First-principles data

CaMn2O4 marokite by PBE0 -> calculated band gap 4.67 eV
Y6Si3TeS2 (space group C2/m, monoclinic) by DFT-HSE06 -> calculated band gap 0.00 eV
triclinic strontium pyrovanadate by G0W0 with spin-orbit coupling -> calculated band gap 6.00 eV [measured: band gap = 2.97 eV (powder, UV-visible absorption edge)]
ordered Ba1.5Sr0.5ZnWO6 (space group R3m, rhombohedral) by DFT-r2SCAN -> calculated band gap 3.40 eV
Ag2ZnSiO4 (space group Pc, monoclinic), +3% biaxial strain parallel to (001) by DFT-HSE06 -> calculated band gap 2.20 eV
Ti5Mo4 intermetallic (space group P-3m1, trigonal), -1.2% biaxial strain parallel to (10-10) by MS-B86bl -> calculated band gap 0.00 eV
K2Li2GeO4 (space group P-1, triclinic) by DFT-r2SCAN -> calculated band gap 4.32 eV
Ca2Sn3O8 (space group C2/m) by DFT-HSE06 -> calculated band gap 4.32 eV
wurtzite boron arsenide by DFT-HSE06 -> calculated band gap 1.78 eV [measured: BAs (cubic, F-43m): band gap = 1.81 eV]
Li2HgZnCl6 (space group R3) by DFT-HSE06 -> calculated band gap 3.57 eV
LiInO2 (lithium indium oxide) (space group I41/amd, tetragonal) by DFT-HSE06 -> calculated band gap 3.45 eV [measured: band gap = 4.0 eV (tetragonal, powder, UV-vis diffuse reflectance)]
CoRhIrPt (space group P4mm) by DFT-r2SCAN -> calculated band gap 0.00 eV